Q: What does DFT-r2SCAN give for the (010) facet of C49 zirconium disilicide (terminated by Si over Zr)?
A: The average surface stress (f_xx + f_yy)/2 (positive in tension) is 0.2 N/m.

Task: estimate the DFT-r2SCAN result for ordered PdGa0.5Al0.5 [#4].
Answer: shear modulus μ 64.2 GPa, elastic modulus 170 GPa, Poisson ratio (ν) 0.32, ρ 8.84 g/cc, hydrostatic bulk modulus 159 GPa and universal anisotropy index A^U 0.03

Q: What does DFT-r2SCAN give for LiSi2N3 [#44]?
A: The V/N is 9.6 Å³ per atom.

Task: estimate the r2SCAN+rVV10 result for ErPr2Cs3Te6 [#12].
Answer: DOS effective mass m_d* of the conduction band 1.2 m₀, effective density of states in the conduction band at room temperature 3.5e+19 cm⁻³, CB1–CB2 separation 0.25 eV, effective hole mass 0.56 m₀, hole density-of-states effective mass 1.1 m₀ and effective DOS N_v (T = 300 K) 2.8e+19 cm⁻³

Q: What does DFT-HSE06 give for ordered Ga0.75Al0.25P0.25As0.75 [#160] (under 6 GPa pressure)?
A: The softest optical mode frequency at q = 0 (negative if unstable) is 51.63 cm^-1.

Task: estimate the DFT-r2SCAN result for Fe7P4 [#187].
Answer: Fe 3d partial density of states at the Fermi level per eV per Fe atom 0.52 and P 3p partial density of states at the Fermi level per eV per P atom 0.073

Task: estimate the DFT-r2SCAN result for Y5Ag4Ga [P4/mmm].
Answer: nearest-neighbour Y–Ga distance 3.10 Å and nearest-neighbour Y–Ag distance 3.13 Å

Q: What does DFT-r2SCAN give for ZnBaGe [#194]?
A: The reflectance trough wavelength is 470 nm and the reflectance at the dip minimum is 33 %.

Q: What does DFT-PBEsol give for MoIn6O12 [#148]?
A: The electron band mass is 0.27 m₀.

Q: What does DFT-r2SCAN give for TiLiON [#59]?
A: The r2SCAN-calculated gap in the absence of spin-orbit effects is 1.41 eV.

Task: estimate the r2SCAN with spin–orbit coupling result for PaPtRbS3 [#63].
Answer: r2SCAN band gap with spin-orbit coupling 0.45 eV

Q: What does DFT-r2SCAN give for CoPtSi [F-43m]?
A: The Fermi-level density of states g(E_F) in the presence of SOC is 0.40 per eV per atom and the cohesive energy including spin-orbit coupling is 5.29 eV atom⁻¹.

Task: estimate the r2SCAN+U result for Mg3Cr2Si3O12 [Ia-3d].
Answer: modulus of the chromium nuclear quadrupole coupling e²Qq/h 0.050 MHz, highest-frequency Cr NQR line 0.025 MHz, V_zz at the Si nucleus -2.04 ×10²¹ V/m², η of the EFG at Si 0.00, V_zz at the O nucleus 5.63 ×10²¹ V/m² and η of the EFG at O 0.53

Q: What does DFT-r2SCAN give for Ta3InC2 [P63/mmc]?
A: The occupation n_2p per C atom is 3.3 and the carbon 2p band centre (filled states only, Fermi level at zero) is -5.13 eV.

Q: What does DFT-r2SCAN give for Pt3Co5Pd2 [P3m1] (on the lattice of Fe3Co5Pd2)?
A: The magnetization M is 1.14 μB per atom.

Task: estimate the r2SCAN+rVV10 and r2SCAN result for ordered Hg0.5Zn0.5Se [#33].
Answer: second-order elastic constant C11 85.6 GPa, second-order elastic constant C12 50.1 GPa, second-order elastic constant C13 39.9 GPa, second-order elastic constant C22 87.5 GPa, second-order elastic constant C23 41.5 GPa and second-order elastic constant C33 106 GPa

Q: What does r2SCAN+rVV10 give for PuCuCsS3 [#63]?
A: The modulus of the copper nuclear quadrupole coupling e²Qq/h is 2.69 MHz and the highest-frequency Cu NQR line is 1.41 MHz.

Task: estimate the r2SCAN+rVV10 result for ScNa2RbBr6 [#146].
Answer: energy above the convex hull 47 meV atom⁻¹, E_coh 3.49 eV atom⁻¹ and ρ 3.45 g/cc

Q: What does DFT-HSE06 give for ZnCuY [#12] (remark: doubtful: it includes the strain energy of another functional's geometry)?
A: The ΔE_f is -0.33 eV atom⁻¹.

Task: estimate the r2SCAN+rVV10 result for RuNaCsCl6 [#5].
Answer: V/N 31.9 Å³ per atom

Q: What does r2SCAN+rVV10 give for K(110)/ruthenium diboride-type RuB2(110)?
A: The separation work is 1.40 J m⁻², the effective work of adhesion min(W_sep, 2γ_metal) is 0.26 J m⁻², the angle of contact is 0 ° and the interlayer distance at the interface is 2.48 Å.

Task: estimate the PBE0 result for a gallium–vacancy defect pair (Ga_In–V_O) in bixbyite indium(III) oxide [#206].
Answer: binding energy (positive if bound) for Ga_In^0 + V_O^+2 -> (Ga_In–V_O)^+2 0.50 eV

Q: What does DFT-r2SCAN give for Er3Pt2Ga9 [Immm]?
A: The electronic density of states at the Fermi level N(E_F) is 0.27 per eV per atom.

Task: estimate the DFT-r2SCAN result for Y2CuAu3Ge4 [P-4m2].
Answer: nearest-neighbour Au–Ge distance 2.47 Å, nearest-neighbour Cu–Ge distance 2.54 Å and nearest-neighbour Y–Ge distance 3.11 Å

Task: estimate the DFT-r2SCAN result for GaAuSiF6 [#143].
Answer: magnetization M 0.00 μB per atom

Task: estimate the DFT-HSE06 result for a fluorine–vacancy defect pair (F_O–V_O) in wurtzite beryllia [#186] (remark: F_O–v_O(-2) has rearranged away from the named sites).
Answer: E(−1/−2) - E_VBM 8.34 eV and E_CBM - E(−1/−2) 1.23 eV

Q: What does r2SCAN with hybrid band edges give for the a-Ti0.8Sc0.2O1.9/GaN interface (remark: a learned potential made the glass)?
A: The valence band offset (VBO, barrier for holes from GaN into Ti0.8Sc0.2O1.9) is 0.94 eV.

Task: estimate the BEEF-vdW result for L21 AlTiCo2.
Answer: ΔE_f -0.60 eV atom⁻¹
In the lab, AlTiCo2 (Fm-3m) shows a formation enthalpy of -220 kJ/mol (powder, 298 K, high-temperature direct synthesis calorimetry).

Task: estimate the DFT-r2SCAN result for the XPS O 1s signal of Ruddlesden-Popper strontium orthotitanate [#139] (reference: IrO2, in space group 136).
Answer: electron binding energy with the valence band edge E_v taken as zero 527.58 eV, binding energy shift ΔE_B -2.42 eV, initial-state component of the XPS chemical shift -3.70 eV and BE shift due to core-hole screening 1.29 eV

Q: What does DFT-r2SCAN give for ZnIrMgSc [#216]?
A: The reflectance trough wavelength is 550 nm and the reflectance at the dip minimum is 35 %.

Task: estimate the r2SCAN with spin–orbit coupling result for positive charge carriers (holes) in BiLiO2 [#72].
Answer: maximum power factor divided by relaxation time at room temperature 13 ×10¹⁰ W/(m K² s), maximum power factor divided by relaxation time at 600 K 20 ×10¹⁰ W/(m K² s) and maximum power factor divided by relaxation time at 900 K 23 ×10¹⁰ W/(m K² s)

Task: estimate the r2SCAN+rVV10 result for NH4(HF)3F [R3c].
Answer: nearest-neighbour H–F distance 0.98 Å and nearest-neighbour N–H distance 1.02 Å